Calculated properties

Cu3 In1 in No. 194 / r²SCAN (remark: metallic, and in good metals electrons carry most of the heat) / electronic thermal conductivity by Wiedemann Franz at 300 K: 130 W/(m K) / bulk over shear modulus: 3.34 / longitudinal sound speed: 4.36 km/s / transverse sound speed: 2.02 km/s / mean sound speed: 2.27 km/s / Debye temperature: 282 K / minimum lattice thermal conductivity: 0.81 W/(m K)
Ba2 F1 O3 Sc1(1 0 0) surface in No. 107, terminated by Ba2 F1 O3 Sc1 over Ba2 F1 O3 Sc1, from the bulk band edges / HSE06 / surface electron affinity: -0.32 eV
Al8 Pb1 in No. 139 / r²SCAN / volume: 17.9 Å³/atom
ordered AcMg$_{0.75}$Cd$_{0.25}$ in No. 123 / r²SCAN / resistivity times mean free path along worst axis: 25.6 ×10⁻¹⁶ Ω m²
Nb1 O5 P1 in No. 33 / r²SCAN / mean electron mass: 1.10 m_e
LiYF4 in I41/amd / r²SCAN / bulk modulus: 85 GPa; vs expt.: LiYF4 (I41/a): bulk modulus 81 GPa (Voigt average of ultrasonic elastic constants)
HfMoTa2O8 in P2/m, 2 + 2 superlattice / r2SCAN+D3(BJ) / volume: 12.8 Å³/atom
Mn1 O3 Sn1 in No. 15 / HSE06 / computed least direct gap: 2.57 eV / computed band gap with spin-orbit coupling: 2.40 eV
Na2CdCl4 in Cmmm / HSE06+BSE / binding energy of the lowest direct exciton: 1.360 eV / energy of the lowest bright exciton: 4.554 eV / refractive index at 589 nm with excitons: 1.789
magnesium thioaluminate/zirconium trisulfide van der Waals heterostructure / r2SCAN+rVV10 with HSE06 band edges (remark: this method failed a lab check: barrier for holes) / hole barrier from the lower sheet into the upper: -0.680 eV
Ni1 Sc1 Zr1 in No. 8 / r²SCAN / net moment: 0.15 μB/atom
Pd8 Rh1 in No. 139 / r²SCAN / volume: 14.8 Å³/atom
RbNaAg2Cl4 in I222 / r2SCAN+rVV10 / electron density of states mass: 0.59 m_e / effective density of conduction states at 300 K: 1.2e+19 per cm³ / distance to the next conduction band: 1.92 eV / hole mass: 0.82 m_e / hole density of states mass: 0.88 m_e / effective density of valence states at 300 K: 2.1e+19 per cm³
Y1 Zn1 Zr2 in No. 99 / r²SCAN / colour CIELAB (L*): 77 / colour CIELAB (a*): 5 / colour CIELAB (b*): 2 / colour CIELAB (C*): 6
Be1 Mg1 O2 in No. 33, Li substituting for Be ($\mathrm{Li_{Be}}$) / r2SCAN with HSE06 band edges (remark: further charges may be stable) / zero phonon line (electron capture at charge 0): 4.50 eV / relaxation energy (electron capture at charge 0): 1.34 eV / mean phonon energy (electron capture at charge 0): 84 meV / lower bound on the Huang Rhys factor (electron capture at charge 0): 16.0 / classical barrier to nonradiative capture (electron capture at charge 0): 1.85 eV / emission peak if radiative (electron capture at charge 0): 3.15 eV
calcium disilicide–4H-SiC(000$\bar{1}$) interface / r2SCAN with HSE06 band edges (remark: this method failed its lab check) / electron barrier: 2.90 eV / hole barrier: 0.24 eV